{"formula": "VGe2", "sg": "I4/mmm", "xc": "PBEsol+DMFT", "largest lasting moment of a d shell in the paramagnet [μB]": 0.214, "largest instantaneous moment of a d shell [μB]": 1.903, "mass enhancement of the quasiparticles": 1.256}
{"formula": "melilite-type Eu2MgSi2O7", "xc": "r²SCAN", "net moment [μB per atom]": 1.17, "experimental value": "saturation moment per atom 1.1 μB (powder, M(H) up to 9 T at 1.8 K)"}
{"formula": "CdHg2S3", "sg": "Cmc2_1", "xc": "GGA-PBEsol", "bulk modulus [GPa]": 60}
{"formula": "ordered NaCl0.8Br0.2", "sg": "C2/m", "xc": "r2SCAN+D4", "volume [Å³ per atom]": 22.7}
{"formula": "ScZr2Ni3", "sg": "P4/mmm", "xc": "r²SCAN", "colour CIELAB (L*)": 71, "colour CIELAB (a*)": 1, "colour CIELAB (b*)": 2, "colour CIELAB (C*)": 3}
{"formula": "InSbTe3", "sg": "R3m", "xc": "r2SCAN+rVV10", "energy of formation [eV per atom]": -0.26}
{"formula": "Mo5NiRh6", "sg": "Immm", "xc": "r²SCAN", "mean Bader basin volume (Mo) [Å³]": 13.3, "mean Bader basin volume (Ni) [Å³]": 11.3, "mean Bader basin volume (Rh) [Å³]": 15.3}
{"formula": "Cu2MgSiSeS3", "sg": "Cm", "case": "Mn on Mg's site", "xc": "r2SCAN with HSE06 band edges", "unpaired electrons (charge 0)": 5}
{"formula": "ordered In0.5Al0.5P0.5As0.5", "sg": "Pmm2", "case": "+1.5% uniaxial strain along [001]", "xc": "HSE", "lowest optical phonon at the zone centre (negative if imaginary) [cm⁻¹]": 51.82}
{"formula": "La2Zn", "sg": "Cmcm", "xc": "r²SCAN", "width of hyperbolic range [eV]": 0.00, "mean interband ε2 from 800 to 2500 nm": 48}
{"formula": "amorphous Al2O3", "case": "S on O's site, mean over sites, Fermi level at the valence band's top, against orthorhombic S8 and O2 molecules", "xc": "r²SCAN", "remark": "the same calculation in HSE06 failed its lab check; a learned potential made the glass", "formation energy (charge +2) [eV]": 2.92, "formation energy (charge +1) [eV]": 3.86, "formation energy (charge 0) [eV]": 4.43, "formation energy (charge -1) [eV]": 8.96}
{"formula": "Ti2SnP", "sg": "R3m", "xc": "r²SCAN", "resistivity times mean free path along worst axis [×10⁻¹⁶ Ω m²]": 29.0}